With PBEsol, we obtain for tetragonal rhodium dioxide [#136] a N(E) within ~0.2 eV of E_F of 0.601 states/eV per atom, a Drude plasma energy ħω_p averaged over directions of 3.748 eV, an intraband plasma energy for polarisation parallel to the basal plane of 3.921 eV, an ω_p ∥ c of 3.376 eV, a directionally averaged resistivity–mean free path product of 10.99 10⁻¹⁶ Ω m² and an in-plane ρ_0 × λ (⊥ c) of 10.56 10⁻¹⁶ Ω m².
Calculations on rhombohedral KMnAsO4 [#148] with r²SCAN yield a highest magnetic moment on any atom of 4.16 Bohr magnetons, a magnetization of 0.00 T and a magnetic energy difference ΔE = E_other − E_FM (lowest-energy other order) of -78 meV per magnetic atom.
With HSEsol, we obtain for cubic YNiSb [#216] a calculated VBM–CBM gap of 0.47 eV.
Calculations on SnO with In impurities at 10^17.65 cm⁻³, grown at 475 °C under conditions corresponding to 1 on a scale from anion-poor (0) to anion-rich (1) with VASP (PBEsol with hybrid band edges) yield a common logarithm of the number of holes per cubic centimeter of 17.60, an acceptor binding energy of 0.0833 eV and a supersaturation in energy terms of -0.265 eV.
Calculations on InAlSb2 [P3m1] with PBEsol yield a cell volume per atom of 31.8 Å3/atom.
Calculations on cubic YNi3Be [#221] with r²SCAN yield a mass density of 6.79 g cm⁻³, a decomposition energy ΔE_d (compound minus competing phases) of 219 meV/atom, an atomisation energy per atom of 4.56 eV atom⁻¹ and a N(E_F) of 0.86 per eV per atom.
With r2SCAN+rVV10, we obtain for rhombohedral Rb3K5Be8O12 [#146] a cell volume per atom of 13.4 Å3/atom.
With an optimally tuned hybrid with spin-orbit coupling, we obtain for orthorhombic Li2(NH2)Br [#59] a calculated VBM–CBM gap of 6.70 eV.
With r²SCAN, we obtain for KSrIr4Ge4 [P4/mmm] a mass density of 9.95 g cm⁻³, an atomisation energy per atom of 5.21 eV atom⁻¹ and a N(E_F) of 0.25 per eV per atom.
Calculations on Li2CoAlS4 [P2/c] with HSE06 yield a calculated smallest valence-to-conduction band separation at the same k-point of 2.40 eV.
With MACE-MPA-0+D3(BJ) (machine-learned potential), we obtain for a freestanding sheet of rhombohedral BiSbTe3 [#160] (2 layers) a cleaving energy of 0.50 J/m².
With PBE, we obtain for orthorhombic BAl3P2As2 [#25] (remark: doubtful) a static dielectric constant κ of 11.7.
Calculations on Th2Tc3Ga [Cmcm] with r2SCAN with the coupling to phonons yield a Sommerfeld constant γ from r2SCAN of 25.48 mJ/(mol K²).
With HSE06, we obtain for monoclinic CaTiN2 [#13] a calculated smallest valence-to-conduction band separation at the same k-point of 2.04 eV.
With GW (G₀W₀@PBEsol), we obtain for zincblende zinc sulphide [#216] a calculated VBM–CBM gap of 3.38 eV. Measurements on ZnS (F-43m) find a band gap of 3.7 eV (zinc blende).
Calculations on GaAl3Sb2As2 [R3m] with PBEsol yield a lowest optical-branch frequency at the BZ center (negative for an imaginary mode) of 42.35 cm-1.
Calculations on tetragonal Sr2Mg2Rh [#129] with r²SCAN yield a formation enthalpy of -0.19 eV atom⁻¹.
With PBE, we obtain for tetragonal ScFe2Si2 [#139] a cell volume per atom of 14.0 Å3/atom. Experimentally, ScFe2Si2 (Pbcm) has a volume of 13.44 Å³/atom (diffraction).
Calculations on wurtzite zinc telluride [#186] (at 6 GPa) with PBEsol yield a lowest optical-branch frequency at the BZ center (negative for an imaginary mode) of 26.19 cm-1 and a κ_ph ∥ c at 300 K of 13.07 W/m·K. In experiments on ZnTe (F-43m) at ambient pressure, the thermal conductivity is 18 W/(m K) (300 K).
Calculations on cubic Fe6ZnGa [#225] (double counting: fixed, kelvin: 600) with PBEsol+DMFT at 600 K with a fixed double counting yield a magnetic-ion contribution to the states at the poorer edge of the DMFT gap (0 if there is no gap or a wide band sets it) of 0.0 %.
With PET-OMAD-S (machine-learned potential), we obtain for hexagonal boron nitride [#187] an energy difference ΔE with respect to the zincblende phase of 2494 meV/atom.
With r²SCAN, we obtain for trigonal SrAlCH [#156] a formation enthalpy of -0.21 eV atom⁻¹.
With HSE06, we obtain for orthorhombic beryllium hydride [#21] a net spin moment of 0.00 μB/atom.
With r²SCAN, we obtain for rhombohedral Tl2BeSiO4 [#146] a mass density of 7.99 g cm⁻³, a decomposition energy ΔE_d (compound minus competing phases) of 61 meV/atom and an atomisation energy per atom of 5.14 eV atom⁻¹.
With r²SCAN, we obtain for cubic YPd2Cd [#225] a G of 26 GPa and an E of 72 GPa.
Calculations on scheelite lutetium phosphate with PBEsol, at 300 K with vibrations yield a finite-temperature volume V at 300 K (DFT-PBEsol, vibrations included) of 10.44 Å3/atom. Experiment gives LuPO4 (I41/amd) a volume of 11.45 Å³/atom (diffraction).
With HSE06@PBE, we obtain for antifluorite rubidium selenide [#225] (-2.25% biaxial strain in the (001) plane) a calculated VBM–CBM gap of 2.67 eV.
With PBEsol, we obtain for hexagonal LiPd [#187] a cell volume per atom of 13.5 Å3/atom. Experiment gives it a volume of 13.85 Å³/atom (diffraction).
Calculations on Y2OS2 [P21/c] with PBE yield a mass density of 4.40 g cm⁻³, a decomposition energy ΔE_d (compound minus competing phases) of 16 meV/atom and an atomisation energy per atom of 6.17 eV atom⁻¹.
Calculations on LiFe5O8 [F-43m] with r2SCAN+U yield a highest magnetic moment on any atom of 3.96 Bohr magnetons, a magnetization of 1.18 T and a magnetic energy difference ΔE = E_other − E_FM (lowest-energy other order) of -126 meV per magnetic atom. As measured, LiFe5O8 (P4332) has a saturation magnetisation of 0.39 T (saturation).
With r2SCAN+rVV10, we obtain for NbCo2Au [Fm-3m] a mass density of 12.08 g cm⁻³, a decomposition energy ΔE_d (compound minus competing phases) of 42 meV/atom, an atomisation energy per atom of 5.20 eV atom⁻¹ and a N(E_F) of 0.45 per eV per atom.
Calculations on monoclinic LaFe3O6 [#12] (transition: Néel) with r2SCAN+U fit to orders, Monte Carlo yield a T_N (fit to magnetic configurations) of 27 K.